## Magnéli phase O11Ti6
HSE06 results
maximum absolute site-projected moment within Ti spheres: 0.57 Bohr magnetons

## trinickel tellurate (R-3, No. 148)
HSE06 results
maximum absolute site-projected moment within Ni spheres: 1.71 Bohr magnetons
expt.: Ni3TeO6 (R3): ordered moment = 2.03 μB (for Ni, neutron powder diffraction)

## Li2MnO8P2V (P21/m, No. 11)
HSE06 results
maximum absolute site-projected moment within Mn spheres: 4.25 Bohr magnetons
maximum absolute site-projected moment within V spheres: 2.28 Bohr magnetons

## Cr2Cs3I9 (R-3c, No. 167)
HSE06 results
maximum absolute site-projected moment within Cr spheres: 3.17 Bohr magnetons

## fluor-buergerite (Al6B3FFe3NaO30Si6)
HSE06 results
maximum absolute site-projected moment within Fe spheres: 3.94 Bohr magnetons
maximum absolute site-projected moment within O spheres: 0.22 Bohr magnetons

## ordered Sr0.25Ca0.75VO3 (Pm, No. 6)
HSE06 results
maximum absolute site-projected moment within V spheres: 0.76 Bohr magnetons

## molybdenum(III) chloride (P-31c, No. 163)
HSE06 results
maximum absolute site-projected moment within Mo spheres: 2.08 Bohr magnetons

## TlYbSe2 (R-3m)
HSE06 results
maximum absolute site-projected moment within Yb spheres: 0.93 Bohr magnetons

## Ca2O6PtY (P21/c, No. 14)
HSE06 results
maximum absolute site-projected moment within Pt spheres: 0.40 Bohr magnetons
maximum absolute site-projected moment within O spheres: 0.11 Bohr magnetons

## MgMo2O2(PO4)2 (P-1)
HSE06 results
maximum absolute site-projected moment within Mo spheres: 1.67 Bohr magnetons

## Y6CoI10 (P-1)
HSE06 results
maximum absolute site-projected moment within Co spheres: 1.36 Bohr magnetons
maximum absolute site-projected moment within Y spheres: 0.13 Bohr magnetons

## Br5Hg2Nb (I4mm, No. 107)
HSE06 results
maximum absolute site-projected moment within Nb spheres: 0.37 Bohr magnetons

## TlGe2VBr8 (P-3)
HSE06 results
maximum absolute site-projected moment within V spheres: 1.83 Bohr magnetons

## lead manganese tungstate (Fm-3m, No. 225)
HSE06 results
maximum absolute site-projected moment within Mn spheres: 4.20 Bohr magnetons

## Ce3InLi3S8 (R-3m, No. 166)
HSE06 results
maximum absolute site-projected moment within Ce spheres: 0.98 Bohr magnetons

## Cl6Tl3V (P21/c, No. 14)
HSE06 results
maximum absolute site-projected moment within V spheres: 1.76 Bohr magnetons

## CuHfF6 (C2/m)
HSE06 results
maximum absolute site-projected moment within Cu spheres: 0.86 Bohr magnetons

## Cs2H7Os (C2/c, No. 15)
HSE06 results
maximum absolute site-projected moment within Os spheres: 0.25 Bohr magnetons

## BaMn2O6Tb (Cmmm, No. 65)
HSE06 results
remark: 4f moments left out
maximum absolute site-projected moment within Mn spheres: 3.12 Bohr magnetons

## CaCoO6Os (P312, No. 149)
HSE06 results
maximum absolute site-projected moment within Os spheres: 0.42 Bohr magnetons

## F4MgNi (Cmmm, No. 65)
HSE06 results
maximum absolute site-projected moment within Ni spheres: 1.77 Bohr magnetons

## Cl6MnNa2Pb (R3, No. 146)
HSE06 results
maximum absolute site-projected moment within Mn spheres: 4.50 Bohr magnetons

## Cl2F8Li (C2/c, No. 15)
HSE06 results
maximum absolute site-projected moment within F spheres: 0.12 Bohr magnetons
maximum absolute site-projected moment within Cl spheres: 0.10 Bohr magnetons

## Fe2MgO8P2 (C2/c, No. 15)
HSE06 results
maximum absolute site-projected moment within Fe spheres: 3.48 Bohr magnetons